First-principles data

At the r2SCAN level, PuRh₂Au (space group P4/mmm) shows a theoretical bandgap energy of 0.00 eV.
At the r²SCAN+rVV10 level, TcBr4 (space group Pbca) shows a theoretical bandgap energy of 1.43 eV.
According to optB88-vdW, W₆Ag (space group R3̄) has a theoretical bandgap energy of 0.00 eV.
According to SOGGA11, Na₃Cu₂AuC₆ (space group C2/m) has a theoretical bandgap energy of 2.01 eV.
At the r²SCAN+rVV10 level, fcc Ir (-0.8% [110] uniaxial strain) shows a theoretical bandgap energy of 0.00 eV. In experiments on unstrained Ir (Fm-3m), the band gap is 0 eV (a metal, no gap).
According to r2SCAN, the (100) surface of Zr2WGe2 (space group P4/mbm) (13.6 Å film) has a theoretical bandgap energy of 0.00 eV.
At the HSE06 level, AgCdCl₆ (space group P1̄) shows a theoretical bandgap energy of 1.55 eV.
At the HSE06 level, C₁₄H₁₄Cl₂CuN₂O (space group P2₁) shows a theoretical bandgap energy of 3.31 eV.
According to HSE06, Li₆MgH₈ (space group Fm3̄m) has a theoretical bandgap energy of 4.73 eV.
According to TASK, ullmannite-type IrSbSe (space group P2₁3) has a theoretical bandgap energy of 1.71 eV.
At the r2SCAN level, Ga₂Se₂S (space group Cc) shows a theoretical bandgap energy of 1.50 eV.
According to HSE06, NaCoPtO4 (space group Imma) has a theoretical bandgap energy of 3.61 eV.
At the HSE06 level, La₂PtSb₂ (space group I4̄2d) shows a theoretical bandgap energy of 0.00 eV.
At the LDA level, AgGaSe₂O₈ (space group C2/m) (with the lattice vectors of AgInSe₂O₈) shows a theoretical bandgap energy of 0.99 eV.
At the r2SCAN level, TmMnGe (space group P6̄2m) (remark: 4f levels left out) shows a theoretical bandgap energy of 0.00 eV.
According to HSE06, Pd₈As₂Te (space group C2/m) has a theoretical bandgap energy of 0.00 eV.
According to HSE06, Ca₂Zn₃Se₄Te (space group R3m) has a theoretical bandgap energy of 1.48 eV.
According to HSE06, Na2UO4 (space group P2/m) has a theoretical bandgap energy of 3.22 eV.
At the HSE06 level, ordered In₀.₂₅Al₀.₇₅Sb (space group Cm) shows a theoretical bandgap energy of 1.54 eV.
At the GW (G0W0@r²SCAN) level, In₇P₄As₃ (space group R3m) (R3m-ordered, unlike-pair fraction 43%) shows a theoretical bandgap energy of 0.76 eV.
According to HSE06, RbF₃ (space group P2₁2₁2₁) has a theoretical bandgap energy of 4.34 eV.
At the r2SCAN level, BaAlNpO₆ (space group P312) shows a theoretical bandgap energy of 1.29 eV.
According to HISS, a (110)-oriented ordered NaCl₀.₈Br₀.₂ surface (space group C2/m) (3.8 Å thick film) has a theoretical bandgap energy of 5.89 eV.
At the r²SCAN+rVV10 level, Cs3K(TeO3)2 (space group P-3m1) shows a theoretical bandgap energy of 3.76 eV.